Calculated properties

formula	symmetry	case	method	remark	result	experiment
Nb2MnBe2Al	#63	-	r2SCAN	-	magnetic moment per atom 0.00 μB per atom	-
HoPd2Si	#62	-	r2SCAN	-	modulus of elasticity in shear 54 GPa; Young's modulus 142 GPa	-
BaMgAsF	#129	-	vdW-DF2	-	calculated energy band gap 1.94 eV	-
La2PtAl3	P63/mmc	-	r2SCAN	-	E_f -0.80 eV/atom	-
BeCdSn2As4	I-4	-	r²SCAN+rVV10	-	in-plane (ab) electron effective mass 0.057 m_0; electron effective mass me* along the c direction 0.089 m_0	-
Ce3Ag4Sn4	#71	-	r2SCAN	-	main component Vzz of the EFG tensor at Ag -2.99 ×10²¹ V/m²; asymmetry parameter of the electric field gradient at Ag 0.53	-
Ti2Zn2Al7	#12	-	r2SCAN	-	worst-axis ρ0λ 36.1 ×10⁻¹⁶ Ω m²	-
Ba2Pd6SnSb	#12	-	r2SCAN	-	DOS at EF 0.42 per eV per atom	-
Fe3Ru	#59	-	r2SCAN	-	Bader volume averaged over Fe sites 11.2 Å^3; Bader volume averaged over Ru sites 16.4 Å^3	-
Hf4Mn3Rh	#10	-	r2SCAN	-	bare plasma frequency ωpl 2.49 eV; root-mean-square Fermi velocity 2.35 ×10⁵ m/s; ρλ 20.1 ×10⁻¹⁶ Ω m²; minimum unscreened plasma frequency 1.80 eV; maximum Drude plasma frequency 3.36 eV; product of resistivity and electron mean free path along the most favourable axis 11.8 ×10⁻¹⁶ Ω m²	-
Na2CdBr2Cl2	#65	-	r²SCAN+rVV10	-	atomic volume 25.7 Å3/atom	-
Ba2SrTi3O9	Cmm2	-	r2SCAN	-	E_hull 6 meV/atom; cohesive energy Ec 6.45 eV/atom; density ρ 5.70 g/cm³	-
Zr6FeAl2	#189	-	r²SCAN+rVV10	-	largest atomic magnetic moment 1.41 Bohr magnetons; net magnetization 0.00 T; absolute DOS spin polarization at EF 0.00 %; energy advantage of parallel spin alignment over the best alternative arrangement -16 meV per magnetic atom	-
CaPd2P2	I4/mmm	P 2p core level, reference: CoP, in space group 62	r2SCAN	-	binding energy with respect to EF 129.15 eV; ΔBE -0.35 eV; initial-state contribution to the binding energy shift -0.33 eV; BE shift due to core-hole screening -0.02 eV	-
Y3NbRu4	P4/mmm	-	r2SCAN	-	number of 4d electrons per yttrium atom in filled states 2.1; barycentre of the filled part of the Y 4d band referenced to the Fermi energy -1.99 eV; number of 4d electrons per niobium atom in filled states 3.9; barycentre of the filled part of the Nb 4d band referenced to the Fermi energy -3.01 eV; number of 4d electrons per ruthenium atom in filled states 7.4; barycentre of the filled part of the Ru 4d band referenced to the Fermi energy -1.94 eV	-
Y4Sn2Ge	#12	-	r2SCAN	-	main component Vzz of the EFG tensor at Sn 19.0 ×10²¹ V/m²; asymmetry parameter of the electric field gradient at Sn 0.46; main component Vzz of the EFG tensor at Ge 10.8 ×10²¹ V/m²; asymmetry parameter of the electric field gradient at Ge 0.16; Ge NQCC (absolute value) 51.4 MHz; Ge NQR frequency ν_NQR (highest line) 8.55 MHz	-
ScRh2B3	Cmcm	-	r2SCAN	-	main component Vzz of the EFG tensor at Sc 0.52 ×10²¹ V/m²; asymmetry parameter of the electric field gradient at Sc 0.58; Sc NQCC (absolute value) 2.78 MHz; Sc NQR frequency ν_NQR (highest line) 0.575 MHz	-
Sn2Se3	#62	-	r²SCAN+rVV10	-	nearest-neighbour Sn–Se distance 2.65 Å	-
LaPbO2Br	#107	ε_biax = +1% in the (001) plane	PBEsol	-	min. optical phonon freq. at Γ (imag. as negative) 62.22 cm-1; direction-averaged optical dielectric constant 5.183; long-wavelength index of refraction (isotropic average) 2.277; linear birefringence (e-ray index minus o-ray index) -0.107	-
KCdAsF6	#149	-	r2SCAN	-	me* 4.10 m_0	-
Sr3P3N7	P2/c	electrons	HSE06 with spin–orbit coupling	-	300 K Seebeck coefficient when doped to 1e+18 carriers per cubic centimeter -621 μV K⁻¹; 300 K Seebeck coefficient when doped to 1e+19 carriers per cubic centimeter -425 μV K⁻¹; 300 K Seebeck coefficient when doped to 1e+20 carriers per cubic centimeter -246 μV K⁻¹; 300 K Seebeck coefficient when doped to 1e+21 carriers per cubic centimeter -101 μV K⁻¹	-
CdBeSe2	#26	-	r2SCAN	-	average ħω_LO 34 meV	-
ScI2Cl	#12	-	r²SCAN+rVV10 shifted to the HSE06 gap	-	RI (long-wavelength limit) 2.09; electronic part of the relative permittivity (εel) 4.35; RI at 589 nm 2.20; zero-frequency electronic birefringence Δn(0) 0.144; birefringence at 589 nm 0.192; Abbe no. 11	-
ordered ZnGeAs0.5P1.5	#5	-	r2SCAN	-	isochoric specific heat capacity (298 K) 0.400 J/(g K)	-
WFe2Al	#123	(1 1 0) slab, 16.1 Å thick	PBEsol	-	surface energy σ 2.66 J/m2	-
TiZn7	R-3m	-	r2SCAN	-	ħω_p (intraband, unscreened) 4.15 eV; lowest bare plasma energy over all polarisations 3.41 eV; lowest-energy plasmon 13.57 eV; solar absorptance αs (opaque) 39 %; light transmittance τv of a 10 nm layer 13 %; hyperbolic spectral bandwidth Δ(ħω) 0.00 eV	-
Tm2Ti2O7	Fd-3m	-	r2SCAN	-	E_f -3.69 eV/atom	-
ordered Cd0.5Hg0.5S	#33	-	r2SCAN	-	atomic volume 25.7 Å3/atom	-
baddeleyite-type HfO2	-	vacancy-carbon pair (v_O–C_O)	HSE06	C_O–v_O(+8) may not be converged; C_O–v_O(+6) may not be converged	(8+/6+) thermodynamic transition level above the valence band edge 1.19 eV; (8+/6+) thermodynamic transition level below the conduction band edge 4.50 eV	-
Sr2CrWO6	#14	-	HSE06	-	size of the largest magnetic moment inside any chromium atomic sphere 2.34 Bohr magnetons; size of the largest magnetic moment inside any tungsten atomic sphere 0.39 Bohr magnetons	Sr2CrWO6 (Fm-3m): ordered moment = -0.33 μB (powder, for W, XMCD sum rules)
La6Ag2Au	#164	-	r2SCAN	-	imaginary part of the dielectric constant due to interband transitions at 3 eV 7.9; imaginary part of the dielectric constant due to interband transitions at 5 eV 5.4	-
In3AsP2	Cc	holes	HSE06 with spin–orbit coupling	-	900 K Seebeck coefficient when doped to 1e+18 carriers per cubic centimeter 650 μV K⁻¹; 900 K Seebeck coefficient when doped to 1e+19 carriers per cubic centimeter 458 μV K⁻¹; 900 K Seebeck coefficient when doped to 1e+20 carriers per cubic centimeter 268 μV K⁻¹; 900 K Seebeck coefficient when doped to 1e+21 carriers per cubic centimeter 110 μV K⁻¹	-